Calculated properties

Crystal, Space group, System, measured, Functional, Remark, Result
trigonal ZrMo2O8, "P-3m1, no. 164", uniaxial [11-20] strain of -2%, unstrained ZrMo2O8 (C2/c): volume 13.00 Å³/atom (diffraction), rev-vdW-DF2, -, volume 16.1 Å3/atom
MgCd4Se2Te3, R3m, at 2 GPa, -, HSE, without LO-TO splitting, highest phonon wavenumber at q = 0 (without LO–TO splitting) 290 cm^-1
MgSO4·H2O, C2/c, "O vacancy, site 4e at 0 0.88 0.25", -, r2SCAN with HSE06 band edges, further charges may be stable, (+2/0) charge transition level above the VBM 2.32 eV; (+2/0) charge transition level below the CBM 5.35 eV
(10-12) trigonal CaMg2Sb2 surface, "P-3m1, no. 164", "terminated by a half-occupied layer of Ca, with Mg beneath, from the bulk band edges", -, r2SCAN+rVV10, -, VBM depth below vacuum 3.58 eV
monoclinic CaOCl, "C2/m, no. 12", -, -, MACE-MPA-0+D3(BJ) (machine-learned potential), -, volume 19.4 Å3/atom
BaSnWO6, P312, -, -, DFT-LDA, -, harmonic mean of the directional hole effective masses 1.936 m₀; Hill-averaged shear modulus G_H 35.37 GPa; Hill-averaged Young's modulus 94.17 GPa; elastic stiffness c11 201.6 GPa; elastic stiffness c12 115.7 GPa
cubic MnNi15, "Pm-3m, no. 221", at the lattice parameters of MnFe15, -, vdW-DF2, -, electronic DOS in a window of about ±0.4 eV centered on the Fermi energy 2.054 states/eV per atom; spin polarization near the Fermi level -43.05 %; largest on-site spin moment 3.330 μB
rhombohedral InGaAsP, "R3m, no. 160", mobile electrons, -, r2SCAN+SOC, "The undoped crystal's own electrons and holes change the coefficient by 10 μV/K or more up to 10¹⁸ per cm³ at 600 K and up to 10¹⁹ at 900 K, and the second set's often at heavier doping and lower temperature too. Those values hang on the gap, and on giving electrons and holes the same relaxation time. r2SCAN usually makes a gap too narrow. HSE06 gives these bands a gap of 0.61 eV", Seebeck coefficient at room temperature and a carrier concentration of 1e+18 cm⁻³ -170 μV/K; Seebeck coefficient at room temperature and a carrier concentration of 1e+19 cm⁻³ -61 μV/K; Seebeck coefficient at room temperature and a carrier concentration of 1e+20 cm⁻³ -38 μV/K
orthorhombic Rb2Na2TiSe4, "C222, no. 21", -, -, PET-MAD-S 1.6+D3(BJ) (machine-learned potential), -, formation energy per atom -1.39 eV atom⁻¹
rock-salt BaTe, "Fm-3m, no. 225", "temperature: 300, mass of: Te, mass: 209.0", -, "Boltzmann equation in r2SCAN, with Te's mass set to 209", -, "κ_l,avg (300 K, BTE, r2SCAN, mass of one element modified) 6.15 W/m-K; lattice thermal conductivity along the most conductive direction at room temperature (BTE, r2SCAN, atomic mass of one element changed) 6.15 W/m-K; r2SCAN BTE phonon thermal conductivity κ_ph in the direction of poorest heat conduction at room temperature, with one element assigned a different mass 6.15 W/m-K; κ_lat anisotropy ratio (max/min) at room temperature from the r2SCAN phonon BTE with mass substitution on a single element 1.00; isotopically pure average lattice thermal conductivity at room temperature (r2SCAN, BTE, one element's mass changed) 6.41 W/m-K; mean relative phonon linewidth at room temperature (BTE, r2SCAN, one element's mass changed) 1.00 %"
TiTaN, P3m1, (01-11) surface, -, r²SCAN, -, non-dissociative H2O adsorption energy with the r2SCAN functional -0.81 eV
rhombohedral NiPd5, "R32, no. 155", -, -, r²SCAN, -, number of electrons in occupied 3d states per Ni atom 8.6; occupied Ni 3d band center relative to the Fermi level -2.14 eV; number of electrons in occupied 4d states per Pd atom 9.3; occupied Pd 4d band center relative to the Fermi level -2.67 eV
a-Mg0.6Hf0.4O1.4/InGaAs2 heterojunction, -, -, -, dielectric-dependent PBE0, a learned potential made the glass; this method failed its lab check, computed band-gap energy of the gate insulator 6.213 eV
SrCu2O2, I41/amd, electrons, -, PBEsol on HSE06 bands+SOC, -, "μ_drift (300 K) 130 cm² V⁻¹ s⁻¹; density-of-states-weighted mobility at room temperature 21 cm² V⁻¹ s⁻¹; diffusivity D (T = 300 K) 3.4 cm²/s; transport lifetime τ_tr at room temperature 24 fs; percentage of resistivity due to acoustic-phonon scattering, rounded to the nearest 5 percent 0.00; conductivity effective mass at room temperature 0.34 m₀"
tetragonal Pt3Zn, "I4/mmm, no. 139", -, Pt3Zn (Pm-3m): volume 14.75 Å³/atom (diffraction), r2SCAN+SOC, -, volume 14.9 Å3/atom
cubic Hf3N4, I-43d, -, -, GGA-PBE, -, isotropic modulus of rigidity 116 GPa; orientation-averaged Young's modulus 292 GPa; effective isotropic Poisson ratio 0.263; elastic stiffness c11 380 GPa; elastic stiffness c12 119 GPa; elastic stiffness c13 119 GPa